Calculated properties

BaCuSi2P3 (space group P21/m); DFT (r2SCAN); mean static permittivity: 15.4; mean polar phonon: 22 meV; mean phonon: 30 meV
ScAl7N8 (space group Cm); DFT (r2SCAN); mean static permittivity: 8.9; mean polar phonon: 108 meV; mean phonon: 63 meV
MgInF5 (space group C2/c); DFT (r2SCAN); mean static permittivity: 7.0; mean polar phonon: 48 meV; mean phonon: 36 meV
c-hafnium(IV) nitride; DFT (r2SCAN); mean static permittivity: 39.0; mean polar phonon: 76 meV; mean phonon: 45 meV; vs experiment: Hf3N4 (amorphous): static permittivity = 30 (film, grown by atomic layer deposition)
yttrium monosilicate (space group P2₁/c); DFT (r2SCAN); mean static permittivity: 12.9; mean polar phonon: 66 meV; mean phonon: 51 meV; vs experiment: Y2SiO5 (monoclinic, C2/c): static permittivity = 10.39 (single crystal, along b, 296 K, multi-mode whispering gallery microwave resonator)